r2SCAN, Reuss's bound at 300 K gives AlB2-type magnesium diboride a r2SCAN-calculated K_Reuss at room temperature of 141.8 GPa. Experimentally, it has a bulk modulus of 155 GPa (hexagonal MgB2 (AlB2 type), powder, 300 K, synchrotron x-ray diffraction in diamond anvil cell).

r2SCAN, Reuss's bound at 300 K predicts that Zn4TmLi2 (P63/mmc, no. 194) has a r2SCAN-calculated K_Reuss at room temperature of 38 GPa.

r2SCAN, Reuss's bound at 300 K predicts that Zn3V2O8 (Cmce) has a r2SCAN-calculated K_Reuss at room temperature of 123.3 GPa. As measured, it has a bulk modulus of 120 GPa (298 K, X-ray diffraction).